Simulation summary

DFT-PBEsol run on B3 titanium monocarbide finished: Voigt-Reuss-Hill Poisson ratio ν_VRH = 0.408, longitudinal wave velocity of the polycrystalline aggregate = 7.525 km s⁻¹, speed of sound (shear waves, polycrystal) = 2.964 km s⁻¹, Debye characteristic temperature from elastic data = 426.9 K; vs expt.: TiC (Fm-3m): Poisson's ratio 0.19 (ceramic, 298 K, hot-pressed, pulse echo overlap), longitudinal speed of sound 10.09 km/s (ceramic, 96% dense, pulse-echo ultrasonic), transverse speed of sound 6.1 km/s (ceramic, 96% dense, pulse-echo ultrasonic), Debye temperature 935 K (single crystal, 295 K, from elastic constants, ultrasonic coherent pulse/cw velocities along [110])
DFT-PBEsol run on TiZn3 [Fm-3m] finished: density of states within about 0.2 eV of the Fermi energy = 0.468 states/eV per atom, ⟨vF⟩ = 3.576 10⁵ m/s, orientationally averaged unscreened plasma frequency = 3.754 eV, ρ × λ (directional average) = 15.21 10⁻¹⁶ Ω m²